Simulation summary

1. C14H19NO4S (P2_1): r2SCAN+rVV10 formation energy -0.28 eV per atom
2. Sr7Sn(BO3)6 (R-3): r2SCAN meta-GGA formation energy -2.95 eV per atom
3. Ba2CuSi3 (Fddd): r2SCAN meta-GGA formation energy -0.50 eV per atom
4. Na2ZnSiO4 (Pna2_1): r2SCAN meta-GGA formation energy -2.34 eV per atom
5. KGeO6I (P312): SevenNet-0 (machine-learned potential) formation energy -1.13 eV per atom
6. Ba4CuIr2O9 (P1): r2SCAN+U formation energy -2.08 eV per atom
7. B33 HfNi (Cmcm): r2SCAN+rVV10 formation energy -0.50 eV per atom [experimental value: formation enthalpy -96.6 kJ/mol (298 K, direct synthesis calorimetry)]
8. Ti4Te5S (C2/m): r2SCAN meta-GGA formation energy -0.93 eV per atom
9. Pb2Nb2O3(SeO3)4 (C2/c): HSE06 hybrid DFT formation energy -1.48 eV per atom
10. WRu5Si4 (P4/mmm): MS-B86bl formation energy -0.57 eV per atom
11. TiO(SeO4) (C2/c): r2SCAN meta-GGA formation energy -1.75 eV per atom
12. Cu3HfTa3O11 (C2/c): r2SCAN meta-GGA formation energy -2.52 eV per atom
13. V12Ga3As (Pmmm): r2SCAN meta-GGA formation energy -0.30 eV per atom
14. Pb2MoO4 (P-42_1c): r2SCAN+U formation energy -1.62 eV per atom
15. ScTi4N5 (I4/m): r2SCAN meta-GGA formation energy -1.98 eV per atom
16. Au2Sb3 (P63/mmc): PET-OMat-S (machine-learned potential) formation energy 0.00 eV per atom
17. Sr3GaN3 (Pnma): r2SCAN meta-GGA formation energy -0.72 eV per atom
18. NiRh4Ir4 (I4/mmm): r2SCAN meta-GGA formation energy -0.01 eV per atom
19. Ba5S4Te (Immm): DFT-LDA (remark: doubtful: it includes the strain energy of another functional's geometry) formation energy -2.26 eV per atom
20. NaAc2FeSe6 (Fm-3m): DFT-LDA (remark: doubtful: it includes the strain energy of another functional's geometry) formation energy -1.02 eV per atom
21. Hf2PtS6 (P-3m1): vdW-DF3-opt1 formation energy -1.33 eV per atom
22. Sc3Ru3Ge2Si (P-62m): DFT (PBEsol) formation energy -0.93 eV per atom
23. KSr3SbO6 (R-3c): r2SCAN meta-GGA formation energy -2.50 eV per atom
24. Zr4AlN5 (R-3m): r2SCAN meta-GGA formation energy -1.78 eV per atom
25. TiIr4Al3 (I4/mmm): r2SCAN-L (remark: doubtful: it includes the strain energy of another functional's geometry) formation energy -0.98 eV per atom
26. VRu7 (P-6m2): DFT (PBEsol) formation energy -0.07 eV per atom
27. GaCl4 (C2/m): r2SCAN+rVV10 formation energy -1.13 eV per atom
28. Sr2NH (Fd-3m): r2SCAN meta-GGA formation energy -0.78 eV per atom
29. Ag7In (Fmmm): rev-vdW-DF2 (remark: doubtful: it includes the strain energy of another functional's geometry) formation energy -0.03 eV per atom
30. Y3Pt5Bi5 (R3m): r2SCAN+rVV10 formation energy -0.73 eV per atom
31. CsPrZnTe3 (Cmcm): HSE06+D3 formation energy -1.28 eV per atom
32. Li7Ag2As3 (Cc): r2SCAN+rVV10 formation energy -0.60 eV per atom